Compound	Space group	Case	Theory	Remark	Result	lab value
As4 La2 Y1 Zr1	P2/m	-	r²SCAN+rVV10	-	E_form -1.69 eV per atom	-
N18 Sc8 Ti9 Zn1	P-31m	(2-1-14) surface	DFT-r2SCAN	-	surface energy σ 1.38 J m⁻²	-
Ir1 Mn1 O4	Pnc2	-	r²SCAN+U	-	abs(m_spin) on Mn (SOC) 2.91 Bohr magnetons; abs(m_spin) on Ir (SOC) 0.40 Bohr magnetons; total spin mag. moment incl. SO coupling 2.26 μB per formula unit	-
ordered Mg0.5Zn0.5Ru	P4mm	-	DFT-r2SCAN	-	electric field gradient V_zz at Mg 0.46 ×10²¹ V/m²; Mg-site field-gradient asymmetry parameter 0.00; absolute value of eQV_zz/h at the magnesium nucleus 2.21 MHz; highest nuclear quadrupole resonance frequency of magnesium 0.662 MHz; electric field gradient V_zz at Zn 2.49 ×10²¹ V/m²; Zn-site field-gradient asymmetry parameter 0.00	-
Ag9GaSe6	P213	-	r²SCAN+rVV10	-	cell volume per atom 21.4 Å3/atom	volume 21.52 Å³/atom (diffraction)
In2 Li3 Mg3	R3m	-	DFT-r2SCAN	-	DOS at E_F 0.21 per eV per atom	-
Au1 Po2 Rb1	P4/mbm	-	DFT-HSE06	-	calculated min. direct gap 1.36 eV; calculated E_g^SOC 0.00 eV	-
Fm-3m SrS(100) on P63mc KSnAs(10-10)	-	-	r²SCAN+rVV10 with HSE06 band edges	-	valence-band edge of SrS above that of KSnAs -2.56 eV; conduction-band edge of SrS above that of KSnAs 0.00 eV	-
GaN/Ga0.625Al0.375N heterojunction (substrate: GaN(10−10))	-	-	HSE06 with spin–orbit coupling	this method failed a lab check: barrier for holes	valence-band edge of GaN above that of Ga0.625Al0.375N 0.232 eV	-
K1 La2 Nb1 O6	C2/m	+2% (001) biaxial strain, out-of-plane dimension fixed	DFT-r2SCAN	-	minimum optical phonon frequency ω_min at the Γ point (imaginary modes negative) 81.97 cm⁻¹	-
NaFe3O5	Pnnm	-	r²SCAN+U	-	maximum sphere-projected spin moment 3.94 Bohr magnetons; mean spin splitting ⟨ΔE_s⟩ of the filled bands (topmost 1 eV) 0.004 eV; average spin splitting in the lowest 1 eV of unoccupied states 0.002 eV; energy change from the most favourable altermagnetic order to the most favourable competing order 19 meV per magnetic atom	-
FeCoB metallic glass (atomic ratio Fe:Co:B = 50:36:14)	-	-	DFT-r2SCAN	a learned potential made the glass	mass density 7.87 g/cm^3	-
B1 Co1 H2 Na1 O9 P2	P2_1/c	-	r²SCAN+U	-	number of electrons in occupied 3p states per P atom 1.1; mean energy of the filled phosphorus 3p states measured from the valence band edge -6.27 eV; number of electrons in occupied 2p states per O atom 5.0; mean energy of the filled oxygen 2p states measured from the valence band edge -4.02 eV	-
O4 P1 Sn1	P2_1/c	-	DFT-r2SCAN	-	elastic stiffness C44 57.2 GPa; elastic stiffness C55 42.1 GPa; elastic stiffness C66 49.9 GPa; elastic stiffness C15 15.3 GPa; elastic stiffness C25 17.5 GPa; elastic stiffness C35 23.4 GPa	-
Sc2Ir	Fd-3m	-	DFT-r2SCAN	-	upper limit of the phonon spectrum 302 cm⁻¹; arithmetic mean of the phonon frequencies 160 cm⁻¹; Debye temperature from the mean lattice vibrational frequency 306 K; largest phonon DOS gap 0 cm⁻¹; zero-point energy 29.7 meV per atom; specific heat at constant volume at 298 K 0.250 J g⁻¹ K⁻¹	-
Mo2Cr3C2	C2/m	-	DFT-HSE06	-	minimum optical phonon frequency ω_min at the Γ point (imaginary modes negative) 160.3 cm⁻¹	-